First-principles data

Q: What does r2SCAN+rVV10 give for TlCdRhCl$_{6}$ (No. 149)?
A: The EFG tensor eigenvalue V$_{zz}$ for Tl is -6.79 ×10²¹ V/m², the Tl-site field-gradient asymmetry parameter is 0.00, the EFG tensor eigenvalue V$_{zz}$ for Cd is 3.24 ×10²¹ V/m², the Cd-site field-gradient asymmetry parameter is 0.00, the EFG tensor eigenvalue V$_{zz}$ for Rh is 0.29 ×10²¹ V/m² and the Rh-site field-gradient asymmetry parameter is 0.00.

Q: What does r2SCAN meta-GGA give for ScAuZn3 (Imm2)?
A: The unscreened Drude plasma energy is 5.31 eV, the unscreened plasma energy (minimum over polarisation directions) is 4.87 eV, the lowest plasmon excitation energy is 12.54 eV, the plasmonic quality factor −ε$_{1}$/ε$_{2}$ at 633 nm is 0.17, the fraction of incident sunlight absorbed by an opaque specimen is 39 % and the visible transmittance T$_{vis}$ at a film thickness of 10 nm is 23 %.

Q: What does r2SCAN+rVV10 give for TaS$_{2}$I$_{2}$ (No. 2)?
A: The cohesive energy is 4.18 eV/atom, the density ρ is 5.77 g/cm^3 and the E$_{form}$ (SOC) is -0.686 eV/atom.

Q: What does r2SCAN meta-GGA give for ZnAl (No. 129)?
A: The partial DOS of Zn 3d states at E$_{F}$ per eV and Zn atom is 0.009 and the partial DOS of Al 3p states at E$_{F}$ per eV and Al atom is 0.24.

Q: What does r2SCAN+rVV10 give for TlAgBiBr5 (C2/c)?
A: The EFG tensor eigenvalue V$_{zz}$ for Tl is 9.97 ×10²¹ V/m², the Tl-site field-gradient asymmetry parameter is 0.92, the EFG tensor eigenvalue V$_{zz}$ for Ag is -5.02 ×10²¹ V/m², the Ag-site field-gradient asymmetry parameter is 0.42, the EFG tensor eigenvalue V$_{zz}$ for Bi is 14.3 ×10²¹ V/m² and the Bi-site field-gradient asymmetry parameter is 0.93.

Task: estimate the Boltzmann equation in r2SCAN+U, with Li's mass set to 1 result for K2LiCuF6 (Fm-3m) (temperature: 300, mass of: Li, mass: 1.0) (remark: without scattering by spins).
Answer: r2SCAN+U phonon thermal conductivity in the b direction at 300 K from the Boltzmann transport equation with one element's atomic mass changed 3.00 W m-1 K-1 and lattice thermal conductivity along the c axis at 300 K (BTE, r2SCAN+U, one element's mass altered) 3.00 W m-1 K-1

Task: estimate the r2SCAN+rVV10 result for a-Si$_{0.71}$La$_{0.2}$B$_{0.09}$O$_{1.565}$N$_{0.193}$ (remark: a learned potential made the glass).
Answer: density ρ 3.370 g/cm^3, E-modulus 76.609 GPa, cation coordination number (mean) 4.505, mean bond length 1.910 Å and ΔE$_{form}$ -2.869 eV/atom

Q: What does r2SCAN meta-GGA give for La2Mg3Cu2Al (Cm)?
A: The partial DOS of La 5d states at E$_{F}$ per eV and La atom is 1.33, the partial DOS of La 4f states at E$_{F}$ per eV and La atom is 0.11, the partial DOS of Cu 3d states at E$_{F}$ per eV and Cu atom is 0.067 and the partial DOS of Al 3p states at E$_{F}$ per eV and Al atom is 0.49.

Q: What does DFT (PBEsol) give for a neutral palladium-on-gallium antisite defect in Mg$_{3}$Y$_{3}$PdGa$_{2}$ (No. 157) (27 atoms/cell)?
A: The D(E) averaged from about 0.4 eV below to about 0.4 eV above E$_{F}$ is 0.764 states/eV per atom.

Q: What does r2SCAN+D4 give for AgInSeS (No. 160) (remark: doubtful: the gap is so narrow that the bands may be crossed or inverted)?
A: The calculated lowest direct bandgap is 0.220 eV.

Task: estimate the HISS result for a neutral calcium monovacancy in CaNiCuSi$_{2}$ (No. 119) (25 atoms/cell).
Answer: D(E) averaged from about 0.4 eV below to about 0.4 eV above E$_{F}$ 0.363 states/eV per atom

Task: estimate the r2SCAN meta-GGA result for Hf$_{3}$Mn$_{2}$Cu (No. 123).
Answer: Mn local moment 3.38 μB and Cu local moment -0.04 μB

Q: What does r2SCAN + SOC give for holes in Nb2SbO7F (Cmmm)?
A: The Seebeck coefficient (1e+18 cm⁻³ doping, 900 K) is 798 μV/K, the Seebeck coefficient (1e+19 cm⁻³ doping, 900 K) is 600 μV/K, the Seebeck coefficient (1e+20 cm⁻³ doping, 900 K) is 402 μV/K and the Seebeck coefficient (1e+21 cm⁻³ doping, 900 K) is 207 μV/K.

Task: estimate the r2SCAN meta-GGA result for Zr2VCo2 (Immm).
Answer: EFG tensor eigenvalue V$_{zz}$ for Zr -2.47 ×10²¹ V/m², Zr-site field-gradient asymmetry parameter 0.45, modulus of the zirconium nuclear quadrupole coupling e²Qq/h 10.5 MHz, highest ν$_{NQR}$(Zr) 3.04 MHz, EFG tensor eigenvalue V$_{zz}$ for V 4.07 ×10²¹ V/m² and V-site field-gradient asymmetry parameter 0.40

Q: What does HSE06+BSE give for Mg2SiO4 (Cmc21) (-1.2% biaxial strain in the (001) plane)?
A: The n(589 nm) with excitonic effects is 1.789.
As measured, unstrained Mg2SiO4 (forsterite) has a refractive index of 1.67 (at 589 nm, single value for birefringent crystal).

Task: estimate the r2SCAN+U result for NaMoP$_{2}$O$_{7}$ (No. 14).
Answer: second-order elastic constant C$_{11}$ 132 GPa, second-order elastic constant C$_{12}$ 42.1 GPa, second-order elastic constant C$_{13}$ 51.3 GPa, second-order elastic constant C$_{22}$ 86.0 GPa, second-order elastic constant C$_{23}$ 54.2 GPa and second-order elastic constant C$_{33}$ 118 GPa

Task: estimate the r2SCAN meta-GGA result for CaScB$_{4}$ (No. 191).
Answer: shear modulus of elasticity 154 GPa and E-modulus 348 GPa

Q: What does optB86b-vdW give for Pt$_{2}$Au$_{3}$ (No. 166)?
A: The D(E) averaged from about 0.2 eV below to about 0.2 eV above E$_{F}$ is 0.463 states/eV per atom.

Q: What does HSE06 hybrid DFT give for Cu5In (C2/m) (-1.5% biaxial strain in the (001) plane)?
A: The calculated bandgap is 0.00 eV.

Task: estimate the r2SCAN meta-GGA result for a chemically disordered alloy of Bi$_{0.75}$Y$_{0.25}$VO$_{4}$ (No. 141).
Answer: formation energy from the elements -2.41 eV/atom

Task: estimate the r2SCAN meta-GGA result for Na$_{4}$ThNp$_{3}$S$_{8}$ (No. 166).
Answer: shortest Th–S distance 2.82 Å, shortest Np–S distance 2.83 Å and shortest Na–S distance 2.93 Å

Task: estimate the r2SCAN meta-GGA result for GdPt$_{2}$AlSi (No. 129).
Answer: resistivity × MFP, worst axis 23.3 ×10⁻¹⁶ Ω m²

Task: estimate the PBEsol + SOC result for WMo$_{3}$ (No. 10).
Answer: plasma frequency 8.0 eV, root mean square electron velocity on the Fermi surface 0.84 ×10⁶ m/s, electronic density of states N(E$_{F}$) for both spin directions 0.53 per eV per atom, electron-phonon coupling strength 0.38, transport electron-phonon coupling constant 0.35 and phonon energy ħω where cumulative λ$_{tr}$(ω) reaches λ$_{tr}$/2 23 meV

Task: estimate the r2SCAN and r2SCAN+rVV10 result for silicon monotelluride (No. 36) (remark: signs depend on the cell's orientation).
Answer: ionic contribution to the clamped EO tensor element r$_{33}$ 10.6 pm/V, ionic contribution to the clamped EO tensor element r$_{23}$ 4.33 pm/V, ionic contribution to the clamped EO tensor element r$_{42}$ 0.80 pm/V, ionic contribution to the clamped EO tensor element r$_{51}$ -0.28 pm/V and ionic contribution to the clamped EO tensor element r$_{13}$ -1.05 pm/V

Task: estimate the a dielectric-dependent hybrid + SOC result for the β-Al1.5In0.25Ga0.25O3/β-Ga0.75Al1.25O3 heterojunction on a ($\bar{2}$01) β-Ga0.75Al1.25O3 substrate (remark: this method failed a lab check: barrier for holes).
Answer: hole barrier from β-Al1.5In0.25Ga0.25O3 into β-Ga0.75Al1.25O3 0.199 eV

Task: estimate the r2SCAN meta-GGA result for CoPd (No. 166) (6 GPa).
Answer: D(E) averaged from about 0.2 eV below to about 0.2 eV above E$_{F}$ 0.949 states/eV per atom, avg. Fermi velocity v$_{F}$ 4.041 10⁵ m/s, spin polarisation near the Fermi level -73.80 % and maximum site-projected spin moment 2.091 μB
In experiments on CoPd (alloy, Fm-3m) at ambient pressure, the ordered moment is 2 μB (for Co, neutron diffuse scattering).

Q: What does r2SCAN meta-GGA give for Cu$_{2}$Mg$_{7}$O$_{9}$ (No. 2)?
A: The shortest Cu–O distance is 1.99 Å and the shortest Mg–O distance is 2.04 Å.

Q: What does r2SCAN meta-GGA give for Mg$_{7}$In$_{3}$ (No. 12)?
A: The unscreened Drude plasma energy is 6.87 eV, the unscreened plasma energy (minimum over polarisation directions) is 6.70 eV, the lowest plasmon excitation energy is 11.41 eV, the plasmonic quality factor −ε$_{1}$/ε$_{2}$ at 633 nm is 1.8, the fraction of incident sunlight absorbed by an opaque specimen is 16 % and the visible transmittance T$_{vis}$ at a film thickness of 10 nm is 17 %.

Q: What does r2SCAN meta-GGA give for CaYCo$_{4}$ (No. 216)?
A: The reflectivity for light of wavelength 450 nm is 55 %, the reflectivity for light of wavelength 550 nm is 59 %, the reflectivity for light of wavelength 633 nm is 65 % and the reflectivity for light of wavelength 650 nm is 65 %.

Task: estimate the the study of adsorption in HSE06+D4 (starting from r2SCAN's structures) result for the (01$\bar{1}$1) Ba$_{7}$Nb$_{4}$MoO$_{20}$ surface (No. 156).
Answer: energy of adsorption of CO from the D4-corrected HSE06 hybrid functional -0.70 eV

Task: estimate the SG4 result for the (111) Ti$_{3}$Ga surface (No. 221) (d$_{slab}$ = 13.7 Å).
Answer: D(E) averaged from about 0.2 eV below to about 0.2 eV above E$_{F}$ 1.325 states/eV per atom

Q: What does r2SCAN meta-GGA give for La$_{2}$CuAg$_{3}$Sn$_{4}$ (No. 115)?
A: The number of electrons in occupied 5d states per La atom is 2.1, the DOS-weighted average of E − E$_{F}$ over occupied La 5d states is -2.09 eV, the number of electrons in occupied 4f states per La atom is 0.2, the DOS-weighted average of E − E$_{F}$ over occupied La 4f states is -1.39 eV, the number of electrons in occupied 3d states per Cu atom is 9.7 and the DOS-weighted average of E − E$_{F}$ over occupied Cu 3d states is -2.93 eV.